ZnNiSnO4 (Imma)
functional: r2SCAN+U
gap slope with pressure: 17.9 meV/GPa
computed gap slope with log volume: -3.00 eV
computed least direct gap slope with log volume: -3.00 eV
log moment slope with log volume: 0.01
hydrostatic bulk modulus: 168 GPa

(NH4)2Nd2(CO3)(C2O4)3·2H2O (P-1)
functional: r2SCAN+rVV10
remark: 4f levels left out
gap slope with pressure: -9.6 meV/GPa
computed gap slope with log volume: 0.34 eV
computed least direct gap slope with log volume: 0.30 eV
hydrostatic bulk modulus: 35.3 GPa

Cl6Cs4Pb (R-3c)
functional: r2SCAN+rVV10
gap slope with pressure: -64.3 meV/GPa
computed gap slope with log volume: 1.05 eV
computed least direct gap slope with log volume: 0.96 eV
hydrostatic bulk modulus: 16.3 GPa
experimental value: bulk modulus 13.2 GPa (trigonal phase I, single crystal, 300 K, high-pressure single-crystal X-ray diffraction)

AgCuS (Pnma)
functional: r2SCAN
gap slope with pressure: 32.6 meV/GPa
computed gap slope with log volume: -1.33 eV
computed least direct gap slope with log volume: -1.33 eV
hydrostatic bulk modulus: 40.9 GPa

Ba3Ca2Mo2O12Sr (P-4m2)
functional: r2SCAN
gap slope with pressure: 12.7 meV/GPa
computed gap slope with log volume: -1.57 eV
hydrostatic bulk modulus: 124 GPa

FLaTe (P-6m2)
functional: r2SCAN
gap slope with pressure: -23.7 meV/GPa
computed gap slope with log volume: 1.73 eV
computed least direct gap slope with log volume: 1.73 eV
hydrostatic bulk modulus: 73.0 GPa

C22H34CoN2O20Zn (P-1)
functional: r2SCAN+U+rVV10
gap slope with pressure: -74.9 meV/GPa
computed gap slope with log volume: 1.60 eV
computed least direct gap slope with log volume: 1.41 eV
hydrostatic bulk modulus: 21.3 GPa

Ge2Na6S7 (C2/c)
functional: r2SCAN
gap slope with pressure: 85.6 meV/GPa
computed gap slope with log volume: -2.23 eV
computed least direct gap slope with log volume: -2.00 eV
hydrostatic bulk modulus: 26.1 GPa

FKNb2O6Sr (Immm)
functional: r2SCAN
gap slope with pressure: 21.8 meV/GPa
computed gap slope with log volume: -1.46 eV
computed least direct gap slope with log volume: -0.92 eV
hydrostatic bulk modulus: 66.8 GPa

B5H2InO10 (C2)
functional: r2SCAN
gap slope with pressure: 68.9 meV/GPa
computed gap slope with log volume: -13.5 eV
computed least direct gap slope with log volume: -13.2 eV
hydrostatic bulk modulus: 196 GPa

Ba4In2S5Se2 (P4/mbm)
functional: r2SCAN+rVV10
gap slope with pressure: -12.1 meV/GPa
computed gap slope with log volume: 0.46 eV
computed least direct gap slope with log volume: 0.51 eV
hydrostatic bulk modulus: 38.4 GPa

CuF6NiSr (C2)
functional: r2SCAN+U
gap slope with pressure: -15.3 meV/GPa
computed gap slope with log volume: 1.09 eV
computed least direct gap slope with log volume: 1.09 eV
log moment slope with log volume: 0.02
hydrostatic bulk modulus: 71.4 GPa